Simulation summary

[DFT (r2SCAN)] PtPd₃Ge (space group No. 12): mean Bader charge (Pd) = -0.10 e, mean Bader charge (Pt) = -0.39 e, mean Bader charge (Ge) = 0.68 e
[DFT (r2SCAN)] YCu₃O₆H₆Cl₃ (space group No. 164): energy above hull = 0.0 meV/atom, cohesive energy = 4.03 eV/atom, density = 3.66 g/cm³
[r²SCAN+rVV10 with HSE06 band edges] C18H15CrNO3 (space group P-1), F on O's site, site 2i at 0.41 0.1 0.03, in equilibrium with the phases into which the crystal would decompose: formation energy with Fermi level in mid gap = 3.77 eV
[r²SCAN+rVV10 with HSE06 band edges] Na2AuSb (space group Cmcm), Au on Na's site, in the growth that favours it most: formation energy with Fermi level at valence band top (charge +2) = 1.48 eV, formation energy with Fermi level at valence band top (charge +1) = 0.94 eV, formation energy with Fermi level at valence band top (charge 0) = 0.56 eV, formation energy with Fermi level at valence band top (charge -1) = 1.88 eV
[DFT (r2SCAN)] Ti2Ni9Ir (space group C2/m): states at the Fermi level per eV per atom of its element (Ti 3d) = 0.34, states at the Fermi level per eV per atom of its element (Ni 3d) = 0.87, states at the Fermi level per eV per atom of its element (Ir 5d) = 0.88
[PET-MAD-S 1.6 (machine-learned potential)] mitrofanovite Pt₃Te₄ (space group No. 166): volume = 24.8 Å³ per atom [experiment: volume = 23.21 Å³/atom (diffraction)]
[DFT (r2SCAN)] Na2GeO3 (space group Cmc21): electron Frohlich coupling = 2.14, electron polaron binding = 132 meV, electron polaron mass = 0.66 m_e, mean longitudinal polar phonon = 60 meV
[r²SCAN+rVV10 with HSE06 band edges] InBr3 (space group R-3), Al on In's site, in the growth that favours it most (remark: further charges may be stable): formation energy with Fermi level in mid gap = 0.07 eV
[hybrid DFT (HSE06)] Mo₁₀W (space group No. 12): formation energy = 0.00 eV per atom
[DFT (r2SCAN)] MoCu₃S₄ (space group No. 215): mean phonon frequency (Cu) = 122 cm-1, mean phonon frequency (Mo) = 206 cm-1, mean phonon frequency (S) = 257 cm-1
[full matrix elements in PBEsol, on HSE06's bands] chalcopyrite silver aluminium sulfide (space group No. 122): electron mobility from full matrix elements = 310 cm²/(V s)
[r²SCAN+rVV10 with HSE06 band edges] AuK₂P (space group No. 63), point defect Ba_Au, at the defect's most favorable μ limit: formation energy with Fermi level at valence band top (charge +1) = 1.04 eV, formation energy with Fermi level at valence band top (charge 0) = 2.48 eV, formation energy with Fermi level at valence band top (charge -1) = 4.55 eV
[r²SCAN+U] Ba2CaCr2O6 (space group I4/mmm): electrons per atom (filled shells, Ba 5p) = 5.8, band centre from the valence band top (filled shells, Ba 5p) = -11.76 eV, electrons per atom (filled shells, Cr 3d) = 4.2, band centre from the valence band top (filled shells, Cr 3d) = -2.53 eV, electrons per atom (filled shells, O 2p) = 5.2, band centre from the valence band top (filled shells, O 2p) = -3.07 eV
[r²SCAN+rVV10] face-centered cubic Th (100) deposited on tetragonal NbAs (001): shortest distance across = 3.14 Å
[DFT (r2SCAN)] RhRuMn₂ (space group No. 123) (remark: metallic, and in good metals electrons carry most of the heat): bulk over shear modulus = 2.00, longitudinal sound speed = 5.85 km/s, transverse sound speed = 3.21 km/s, mean sound speed = 3.58 km/s, Debye temperature = 445 K, minimum lattice thermal conductivity = 1.2 W/(m K)
[r²SCAN + SOC] LaTaO₄ (lanthanum tantalate) (space group No. 88): valence spin splitting = 0.00 meV, valence spin splitting coefficient α = 0.00 eV Å, conduction spin splitting = 0.00 meV, conduction spin splitting coefficient α = 0.00 eV Å
[DFT (r2SCAN)] Be₅Zr (space group No. 191): unscreened plasma energy of free electrons = 3.59 eV, least unscreened plasma energy over polarisations = 3.54 eV, lowest plasmon = 18.24 eV, sunlight absorbed by an opaque piece = 47 %, daylight through a 10 nm film = 25 %, width of hyperbolic range = 0.00 eV
[hybrid DFT (HSE06)] Sr3LaY3Te8 (space group R-3m): calculated band gap = 0.00 eV
[DFT (r2SCAN)] Mo₃InSe₃ (space group No. 176): unscreened plasma energy of free electrons = 1.73 eV, least unscreened plasma energy over polarisations = 0.15 eV, lowest plasmon = 0.70 eV, interband onset = 1.79 eV, width of clear window above plasmon = 1.08 eV, sunlight absorbed by an opaque piece = 58 %
[r²SCAN+D3(BJ)+SOC] K2BaSnI6 (space group R3), -1.6% uniaxial strain along [11-20]: calculated band gap = 2.95 eV
[DFT (r2SCAN)] Ga₂Au₄CuLa (space group No. 166): formation energy = -0.44 eV per atom
[hybrid DFT (HSE06)] Cs2NdScS4 (space group P2/c) (remark: 4f levels left out): calculated band gap = 2.78 eV
[HSE06 + SOC] TaS₅ (space group No. 11), conduction electrons: Seebeck coefficient at 600 K (doping 1e+18 per cm³) = -12 μV/K, Seebeck coefficient at 600 K (doping 1e+19 per cm³) = -12 μV/K, Seebeck coefficient at 600 K (doping 1e+20 per cm³) = -12 μV/K
[DFT (r2SCAN)] CdLi₆F₁₂ (space group No. 148): site moments (Cd) = 0.14 μB
[DFT (r2SCAN)] Hf5FeOs2O (space group P4/mmm): volume = 16.0 Å³ per atom
[DFT (r2SCAN)] MnP-type rhodium germanide: plasma energy (a) = 2.5 eV, plasma energy (b) = 5.8 eV, plasma energy (c) = 3.5 eV
[DFT (r2SCAN)] Ag₂GeO₃ (silver metagermanate) (space group No. 19): bulk modulus = 89 GPa
[r²SCAN+rVV10] monoclinic CsSnCl3 (space group P21/c): mean on site force constant (Cs) = 28 N/m, mean on site force constant (Sn) = 105 N/m, mean on site force constant (Cl) = 49 N/m
[r²SCAN+rVV10] B2 SmRh (100) deposited on tetragonal Ba₄Sb₂O (001): shortest distance across = 2.63 Å, interface dipole = 1.47 eV
[DFT (r2SCAN)] Fe3Ni (space group R-3m): largest atomic moment = 2.86 μB, magnetisation = 2.29 T, size of the spin polarisation at Fermi level = 49 %, lead of parallel spins over the best other order = 161 meV per magnetic atom
[DFT (r2SCAN)] V₂ThSrO₈ (space group No. 119): energy above hull = 0.0 meV/atom, cohesive energy = 6.54 eV/atom, density = 5.12 g/cm³, formation energy with spin-orbit coupling = -3.227 eV/atom
[DFT (r2SCAN)] Ga₅Co₆Mg (space group No. 71): electrons per atom (filled shells, Co 3d) = 8.0, band centre from the Fermi level (filled shells, Co 3d) = -1.80 eV, electrons per atom (filled shells, Ga 4s) = 1.1, band centre from the Fermi level (filled shells, Ga 4s) = -7.57 eV, electrons per atom (filled shells, Ga 4p) = 2.5, band centre from the Fermi level (filled shells, Ga 4p) = -4.27 eV